DFT results

Formula, Space group, System, Method, Result, experiment
LaNbO4, I41/amd, -, DFT (r2SCAN), calculated direct band gap 4.792 eV, "LaNbO4 (monoclinic fergusonite, C2/c): band gap = 4.35 eV (powder, UV-vis diffuse reflectance)"
HgTeSe2, C2/m, "sheet, 1 layer", HSEsol, calculated direct band gap 2.235 eV, -
Ag₂BiGaSe₄, I4̄, -, PBE0, calculated direct band gap 2.842 eV, -
CsYSnCl₆, P312, -, mBEEF, calculated direct band gap 4.382 eV, -
In₃Al₃As₂Sb₄, P3m1, using the In₃Al₃P₂Sb₄ cell parameters, hybrid DFT (HSE06), calculated direct band gap 0.190 eV, -
ordered AlP₀.₈As₀.₂, I4̄, -, RS-DDH, calculated direct band gap 2.633 eV, -
RbLiZnO₂, P3m1, -, B1WC, calculated direct band gap 3.106 eV, -
In₇Te₁₀, R32, "+1.5% (0001) biaxial strain, out-of-plane dimension fixed", hybrid DFT (HSE06), calculated direct band gap 1.750 eV, -
Zn₃CdSSe₂Te, P1, "under uniaxial strain of +1.6% in the [001] direction, other dimensions fixed", hybrid DFT (HSE06), calculated direct band gap 1.937 eV, -
CsNaInBi, R3m, -, hybrid DFT (HSE06), calculated direct band gap 0.933 eV, -
Li₂SiSe₂S, Cmc2₁, -, hybrid DFT (HSE06), calculated direct band gap 3.541 eV; harmonic mean of the directional hole effective masses 0.834 m0, -
La₃CuPbS₇, P6₃, -, DFT (r2SCAN), calculated direct band gap 0.924 eV, -
Li₃PSe₄, Pmn2₁, external pressure of 1.5 GPa, evGW0@r2SCAN, calculated direct band gap 3.759 eV, -
MnSe, P6₃/mmc, using the MnTe cell parameters, DFT (PBEsol), calculated direct band gap 0.609 eV, MnSe (F-43m): band gap = 3.4 eV (film)
As₄SiS₈, F4̄3m, external pressure of 4.5 GPa, hybrid DFT (HSE06), calculated direct band gap 2.398 eV; optical transition energy (median) 4.464 eV, -
Li₂TlGaSe₄, I4̄2m, -, hybrid DFT (HSE06), calculated direct band gap 1.591 eV; harmonic mean of the directional hole effective masses 0.423 m0, -